Within r2SCAN+rVV10, C16H20S2Si2 (space group P21/c, No. 14) is found to have a theoretical minimum vertical gap between the valence and conduction bands of 2.43 eV.
Within hybrid DFT (HSE06), Nb2TeO8 (space group C2/m) is found to have a theoretical minimum vertical gap between the valence and conduction bands of 3.99 eV, a theoretical electronic band gap E_g with SOC included of 3.91 eV and a theoretical smallest direct gap including spin–orbit coupling (SOC) of 3.99 eV.
FeGaN2 (space group I-42d, No. 122) was studied in hybrid DFT (HSE06), where its theoretical minimum vertical gap between the valence and conduction bands equals 3.44 eV and its theoretical electronic band gap E_g with SOC included equals 3.13 eV.
Within hybrid DFT (HSE06), Se4TeZr (space group C2/m, No. 12) is found to have a theoretical minimum vertical gap between the valence and conduction bands of 0.96 eV, a theoretical electronic band gap E_g with SOC included of 0.81 eV and a theoretical smallest direct gap including spin–orbit coupling (SOC) of 0.81 eV.
Within hybrid DFT (HSE06), Cl6HgInK (space group P-31c, No. 163) is found to have a theoretical minimum vertical gap between the valence and conduction bands of 4.18 eV, a theoretical electronic band gap E_g with SOC included of 4.15 eV and a theoretical smallest direct gap including spin–orbit coupling (SOC) of 4.15 eV.
Within hybrid DFT (HSE06), Cl7In2Mg2Rb (space group C2/m, No. 12) is found to have a theoretical minimum vertical gap between the valence and conduction bands of 4.24 eV and a theoretical electronic band gap E_g with SOC included of 4.21 eV.
AgBeBr4K (space group P21/m, No. 11) was studied in hybrid DFT (HSE06), where its theoretical minimum vertical gap between the valence and conduction bands equals 4.47 eV and its theoretical electronic band gap E_g with SOC included equals 4.38 eV.
Na2Pb3Se6U (space group C2/m, No. 12) was studied in r2SCAN+rVV10, where its theoretical minimum vertical gap between the valence and conduction bands equals 1.01 eV and its theoretical electronic band gap E_g with SOC included equals 0.73 eV.
Within hybrid DFT (HSE06), Cl10EuSr4 (space group I4/mmm, No. 139) is found to have a theoretical minimum vertical gap between the valence and conduction bands of 3.92 eV.
wurtzite GaP (space group P63mc) was studied in hybrid DFT (HSE06), where its theoretical minimum vertical gap between the valence and conduction bands equals 2.17 eV. Experimentally, GaP (wurtzite, P63mc) has a band gap of 2.13 eV (nanostructure, 4 K).
Within hybrid DFT (HSE06), CrCuS4Sn (space group Imma, No. 74) is found to have a theoretical minimum vertical gap between the valence and conduction bands of 1.27 eV and a theoretical electronic band gap E_g with SOC included of 1.27 eV. Experimentally, CrCuS4Sn (cubic, Fd-3m) has a band gap of 0.9 eV.
Within r2SCAN+rVV10, anti-K2NiF4-type Bi2Ca4O is found to have a theoretical minimum vertical gap between the valence and conduction bands of 1.45 eV.